Calculated properties

Within HISS, a neutral sulfur vacancy (V_S) (next to 2 Cd and 2 Zn) in orthorhombic ordered Cd0.75Zn0.25S [Amm2] (32-atom supercell) is found to have a computed largest energy gap near the Fermi level of 2.091 eV and a computed ε(lowest unoccupied) − ε(highest occupied) of 2.091 eV.
Within HSE06+D3, gallium-site aluminum (Al_Ga) in orthorhombic GaSBr [Pmn21] (on 1 of 8 sublattice sites) is found to have a computed largest energy gap near the Fermi level of 3.475 eV and a computed ε(lowest unoccupied) − ε(highest occupied) of 3.475 eV.
stannite Cu2ZnGeSe4 [I-42m] was studied in r2SCAN0 (remark: doubtful), where its computed largest energy gap near the Fermi level equals 1.661 eV. When Cu2ZnGeSe4 (tetragonal) is measured, the band gap is 1.63 eV.
LiNbO3-type MgTiO3 was studied in HSE, where its computed largest energy gap near the Fermi level equals 5.143 eV and its computed ε(lowest unoccupied) − ε(highest occupied) equals 5.143 eV. In the lab, MgTiO3 (geikielite, R-3) shows a band gap of 3.7 eV.
Within DD-RSH-CAM, a neutral Ti vacancy in TiPbO4 [I41md] (24-atom cell) (remark: doubtful) is found to have a computed largest energy gap near the Fermi level of 1.294 eV and a computed ε(lowest unoccupied) − ε(highest occupied) of 1.294 eV.
Within HSE, aluminum-site gallium (Ga_Al) (site 1 of 2) in tetragonal ordered In0.25Al0.75P [P-4m2] (on 1 of 12 sublattice sites) is found to have a computed largest energy gap near the Fermi level of 2.220 eV and a computed ε(lowest unoccupied) − ε(highest occupied) of 2.220 eV.
Within r²SCAN, Mg substituting for Li in Li2VGeO5 [P4/nmm] (25% Mg) is found to have a computed largest energy gap near the Fermi level of 2.198 eV and a computed ε(lowest unoccupied) − ε(highest occupied) of 0.000 eV.
Within DFT-LDA, monoclinic Ni2VPO7 [Cm] is found to have a computed largest energy gap near the Fermi level of 0.446 eV and a computed ε(lowest unoccupied) − ε(highest occupied) of 0.446 eV.
Within HSE12s, a neutral indium vacancy (V_In) (site 1 of 3) in monoclinic ordered In0.6Ga0.4N [Cm] (30-atom supercell) (remark: doubtful) is found to have a computed largest energy gap near the Fermi level of 0.596 eV and a computed ε(lowest unoccupied) − ε(highest occupied) of 0.596 eV.
rhombohedral Tl3TeO3F3 [R3] was studied in TASK, where its computed largest energy gap near the Fermi level equals 3.903 eV and its computed ε(lowest unoccupied) − ε(highest occupied) equals 3.903 eV.
Within HISS, orthorhombic ordered Sn0.125Ge0.125Si0.75 [Amm2] is found to have a computed largest energy gap near the Fermi level of 0.870 eV and a computed ε(lowest unoccupied) − ε(highest occupied) of 0.870 eV.
Within r2SCAN+D3(BJ), monoclinic ordered MgBr0.5I1.5 [Pm] is found to have a computed largest energy gap near the Fermi level of 4.205 eV and a computed ε(lowest unoccupied) − ε(highest occupied) of 4.205 eV.
Within HSE, antimony-site tin (Sn_Sb) in tetragonal FrNa2SbS4 [I-42m] (on 1 of 4 sublattice sites) is found to have a computed largest energy gap near the Fermi level of 2.904 eV, a computed ε(lowest unoccupied) − ε(highest occupied) of 0.000 eV, a net spin magnetisation per cell of 1 μ_B and a largest single-site spin moment (m_max) of 0.150 μ_B.
Within HSE06+D3(BJ), a neutral antimony vacancy (V_Sb) in a sheet of SbTeCl (36-atom supercell) is found to have a computed largest energy gap near the Fermi level of 1.221 eV, a computed ε(lowest unoccupied) − ε(highest occupied) of 0.598 eV, a net spin magnetisation per cell of 1 μ_B and a largest single-site spin moment (m_max) of 0.204 μ_B.
Within HSE, a neutral manganese-on-bromine antisite defect (Mn_Br) in rhombohedral K4MnBr6 [R-3c] (44-atom supercell) is found to have a computed largest energy gap near the Fermi level of 1.603 eV, a computed ε(lowest unoccupied) − ε(highest occupied) of 1.335 eV, a net spin magnetisation per cell of 24 μ_B and a largest single-site spin moment (m_max) of 4.675 μ_B.
Within HSE, Mg3MnO4 [Cmmm] is found to have a computed largest energy gap near the Fermi level of 3.875 eV, a computed ε(lowest unoccupied) − ε(highest occupied) of 3.875 eV and a largest single-site spin moment (m_max) of 4.536 μ_B.
rhombohedral K3CuC4N4 [R3c] was studied in evGW0@r2SCAN, where its computed largest energy gap near the Fermi level equals 6.944 eV and its computed ε(lowest unoccupied) − ε(highest occupied) equals 6.944 eV.
Arsenic-site sulfur (S_As) (site 1 of 5) in rhombohedral In2Al5P2As5 [R3m] (on 1 of 20 sublattice sites) was studied in DFT-LDA, where its computed largest energy gap near the Fermi level equals 0.461 eV and its computed ε(lowest unoccupied) − ε(highest occupied) equals 0.000 eV.
Within DD-RSH-CAM, germanium-site tin (Sn_Ge) (site 2 of 2) in tetragonal Ge2Si5 [I-4m2] (12.5% Sn-doped) is found to have a computed largest energy gap near the Fermi level of 0.773 eV and a computed ε(lowest unoccupied) − ε(highest occupied) of 0.773 eV.
A neutral zinc-on-hafnium antisite defect (Zn_Hf) in orthorhombic MgZnHfO4 [Imma] (28-atom supercell) was studied in SCAN+rVV10, where its computed largest energy gap near the Fermi level equals 3.182 eV and its computed ε(lowest unoccupied) − ε(highest occupied) equals 0.000 eV.
Na substituting for In in wurtzite InN [P63mc] (1 in 24) was studied in HSE, where its computed largest energy gap near the Fermi level equals 0.271 eV, its computed ε(lowest unoccupied) − ε(highest occupied) equals 0.271 eV, its net spin magnetisation per cell equals 2 μ_B and its largest single-site spin moment (m_max) equals 0.391 μ_B. Measurements on undoped InN (P63mc) find a band gap of 0.7 eV (photoluminescence).
Within CAM-B3LYP, tetragonal Cs4TlCl5 [I4] is found to have a computed largest energy gap near the Fermi level of 8.050 eV and a computed ε(lowest unoccupied) − ε(highest occupied) of 8.050 eV.
S substituting for As (site 2 of 2) in In5P2As3 [F222] (1 in 9) was studied in HSE, where its computed largest energy gap near the Fermi level equals 0.635 eV and its computed ε(lowest unoccupied) − ε(highest occupied) equals 0.000 eV. Measurements on In5P2As3 (alloy, F-43m) find a band gap of 0.79 eV (film, 77 K, photoluminescence).
Within B1WC, a neutral Zn vacancy in CsAuZnSe2 [C2/m] (30-atom cell) is found to have a computed largest energy gap near the Fermi level of 2.078 eV, a net spin magnetisation per cell of 2 μ_B and a largest single-site spin moment (m_max) of 0.235 μ_B.